Computed values

crystal; space group; expt.; functional; result
Ga₈Rh₃Y₃; Immm; -; r²SCAN; "Y phonon band center 130 cm⁻¹; Rh phonon band center 146 cm⁻¹; Ga phonon band center 158 cm⁻¹"
CsHoTe₃Zn; Cmcm; -; r2SCAN+rVV10; "Cs phonon band center 55 cm⁻¹; Ho phonon band center 92 cm⁻¹; Zn phonon band center 128 cm⁻¹; Te phonon band center 101 cm⁻¹"
GeHf₂; I4/mcm; -; r²SCAN; "Hf phonon band center 123 cm⁻¹; Ge phonon band center 198 cm⁻¹"
AuGeY; P6₃mc; Debye temperature = 289 K (calorimetric, T^3 term of the low-temperature specific heat); r²SCAN; "average phonon frequency ⟨ω⟩ 125 cm⁻¹; Debye temperature θ_D from the average phonon frequency 239 K; width of the widest forbidden frequency range between phonon bands 0 cm⁻¹; E_ZPE 23.2 meV atom⁻¹; specific isochoric heat capacity c_v at T = 298 K 0.201 kJ/(kg K)"
CoGeTe₃; R3̄; -; r2SCAN+rVV10; "Co phonon band center 213 cm⁻¹; Ge phonon band center 186 cm⁻¹; Te phonon band center 117 cm⁻¹"
CuHfMnSe₄; Imma; -; r²SCAN; "Cu phonon band center 128 cm⁻¹; Mn phonon band center 159 cm⁻¹; Hf phonon band center 94 cm⁻¹; Se phonon band center 145 cm⁻¹"
Cr₂Si₂Y; I4/mmm; -; r²SCAN; "Y phonon band center 150 cm⁻¹; Cr phonon band center 210 cm⁻¹; Si phonon band center 308 cm⁻¹"
AlSb₃Zr₅; P6₃/mcm; -; r²SCAN; "Zr phonon band center 160 cm⁻¹; Al phonon band center 304 cm⁻¹; Sb phonon band center 135 cm⁻¹"
rutile F₂Zn; P4₂/mnm; -; r²SCAN; "Zn phonon band center 190 cm⁻¹; F phonon band center 289 cm⁻¹"
double perovskite Ba2ScNbO6; Fm-3m; -; r²SCAN; "Ba phonon band center 105 cm⁻¹; Sc phonon band center 280 cm⁻¹; Nb phonon band center 252 cm⁻¹; O phonon band center 376 cm⁻¹"
EuCl3; P21/m; -; r2SCAN+rVV10; "average phonon frequency ⟨ω⟩ 151 cm⁻¹; Debye temperature θ_D from the average phonon frequency 289 K; width of the widest forbidden frequency range between phonon bands 0 cm⁻¹; E_ZPE 28.0 meV atom⁻¹; specific isochoric heat capacity c_v at T = 298 K 0.368 kJ/(kg K)"
FeNiO₆Te; P4₂nm; -; r2SCAN+U; "Ni phonon band center 275 cm⁻¹; Fe phonon band center 248 cm⁻¹; Te phonon band center 236 cm⁻¹; O phonon band center 448 cm⁻¹"
Ba₂Mg₂P₃; C2/m; -; r2SCAN+rVV10; "Ba phonon band center 87 cm⁻¹; Mg phonon band center 238 cm⁻¹; P phonon band center 224 cm⁻¹"
antiperovskite CInY₃; -; -; r²SCAN; "Y phonon band center 140 cm⁻¹; In phonon band center 94 cm⁻¹; C phonon band center 428 cm⁻¹"
N₂O₃Ti₃; Cmc2₁; -; r²SCAN; "Ti phonon band center 297 cm⁻¹; O phonon band center 438 cm⁻¹; N phonon band center 523 cm⁻¹"
Ba2SrRuO6; I4/m; -; r²SCAN; "average phonon frequency ⟨ω⟩ 269 cm⁻¹; Debye temperature θ_D from the average phonon frequency 517 K; width of the widest forbidden frequency range between phonon bands 71 cm⁻¹; E_ZPE 50.1 meV atom⁻¹; specific isochoric heat capacity c_v at T = 298 K 0.375 kJ/(kg K)"